Computed values

crystal  space group  case  lab value  method  remark  result
LBO (lithium triborate)  Pna2₁  -  volume 8.91 Å³/atom (273 K, diffraction)  MACE-MPA-0 (a learned potential that was trained on PBE), at its own relaxed structure and not DFT's  -  mean atomic volume 9.3 A^3/atom
Sm₂Tc₂O₇  Fd-3m  -  -  r2SCAN shifted to the HSE06 gap  -  photon energy at which the direct absorption coefficient reaches 10 μm⁻¹ 3.29 eV; absorption coefficient at 589 nm from direct transitions 0.00 per μm; ideal solar cell efficiency for a 0.5 μm thick absorber with direct absorption only 3.8 %
Ag₂ZnCoF₆  P2₁/c  -  -  r2SCAN+U  -  elastic constant C11 139 GPa; elastic constant C12 87.6 GPa; elastic constant C13 89.0 GPa; elastic constant C22 130 GPa; elastic constant C23 71.8 GPa; elastic constant C33 136 GPa
SiO2  P6322  -1.6% uniaxial strain along [11-20]  unstrained SiO2 (phase not stated): band gap 9.0 eV (300 K)  DSH  -  calculated E_g 10.57 eV
Zr₃PdPt₂InAl₂  Amm2  -  -  r2SCAN  metallic, and in good metals electrons carry most of the heat  B/G 2.25; longitudinal wave velocity 5.09 km s⁻¹; sound velocity v_T (shear mode) 2.69 km s⁻¹; average elastic wave velocity v_m 3.00 km s⁻¹; T_D 339 K; minimum lattice contribution to the thermal conductivity 0.84 W/m·K
RuRh₂Pt  I-4m2  +1.5% uniaxial strain along [001]  -  r2SCAN  -  softest optical mode frequency at q = 0 (negative if unstable) 151.6 cm⁻¹
AgBi₂PtO₆  R3  -  -  r2SCAN  -  reflectance at 450 nm 26 %; reflectance at 550 nm 24 %; reflectance at 633 nm 24 %; reflectance at 650 nm 24 %
TiOCl₃  P2₁  -  -  r2SCAN+rVV10  -  energy separation between the two highest valence bands 0.00 eV
Cs₂ReCl₅F  I4mm  -  -  r2SCAN+rVV10  -  electron effective mass m_n* (density of states) 14 mₑ; N_c at 300 K 1.3e+21 cm⁻³; energy separation to the next conduction band of the same spin 0.10 eV; hole effective mass 4.8 mₑ; hole density-of-states effective mass 5.2 mₑ; 300 K effective density of valence-band states N_V 3e+20 cm⁻³
KCa₃GaAl₂Ge₃O₁₄  Cm  -  -  r2SCAN+rVV10  -  compression modulus 92 GPa
delta-AuSn  P63/mmc  +0.75% uniaxial strain along [0001]  unstrained AuSn (P63/mmc): volume 22.35 Å³/atom (diffraction)  LAK  -  mean atomic volume 25.0 A^3/atom
V₂Ga  Cmcm  -  -  r2SCAN  -  ΔH_f -0.24 eV atom⁻¹
strontium metaantimonate  P-31m  temperature: 300  -  Boltzmann equation in PET-MAD, on a structure that the potential relaxed and DFT didn't  -  average κ_L at 300 K (MLIP, BTE) 10.66 W/m·K; κ_L along the highest-κ_L direction (BTE, MLIP, 300 K) 13.53 W/m·K; Boltzmann-transport lattice thermal conductivity κ_l along the poorest-conducting direction at 300 K from a machine-learned force field 4.93 W/m·K; MLIP-based Boltzmann-transport lattice thermal conductivity anisotropy (highest/lowest direction) at 300 K 2.75; Tr(κ_L)/3 of the isotope-pure crystal at 300 K from the phonon Boltzmann equation with an ML interatomic potential 10.72 W/m·K; MLIP-predicted mean relative line width of the phonon modes at 300 K from the Peierls-Boltzmann equation 0.93 %
YZrCo2  P4/mmm  (110) surface, 4.5 Å film  -  LDA  -  net magnetization 0.00 μB/atom
YTaN₂  Pnma  -  -  r2SCAN+DMFT at 600 K  -  DMFT magnetic-ion character of the band-edge states (lesser of the two edge values, 0 if there is no gap or a broad band defines it) 0.00 %
gamma'-MoC  P63/mmc  -  MoC (phase not stated): formation enthalpy -28.5 kJ/mol (298.15 K)  B3LYP  -  ΔH_f 0.21 eV atom⁻¹
ordered PtSi₁.₂₅Ge₀.₇₅  P-43m  -  -  SevenNet-l3i5 (machine-learned potential)  -  v_t (polycrystal) 1.196 km s⁻¹; θ_D from elastic constants 158.6 K
Ba3Tm4O9  R32  -  -  HSE06  4f moments left out  net magnetization 0.00 μB/atom
CePt  Cmcm  -  -  HSE06+D3  -  Ce spin moment 0.99 μ_B
ThCoGe  Cmcm  -  -  r2SCAN  -  ΔH_f -0.57 eV atom⁻¹
SrCu(SeO₃)₂  C2/c  -  -  r2SCAN  -  minimum Se–O interatomic distance 1.67 Å; minimum Cu–O interatomic distance 1.92 Å; minimum Sr–O interatomic distance 2.58 Å
Ba₁₂FeSi₃S₂₀(010)  Pm  terminated by 2 Ba over S, from the bulk band edges  -  r2SCAN+rVV10  -  surface EA 3.05 eV
Rb(HF)(H₂PO₄)  Pna2₁  -  -  r2SCAN  -  index of refraction for a-polarized light 1.473; n (E ∥ b) 1.485; n_c 1.445
Tl(0001) on O-ended PtCoO2(0001) (delafossite structure)  -  -  -  r2SCAN+rVV10  -  work of interfacial separation per unit area 2.45 J/m2; work of adhesion (limited to the metal's work of cohesion) 0.94 J/m2; angle of contact 0 deg; equilibrium interfacial distance d_0 2.17 Å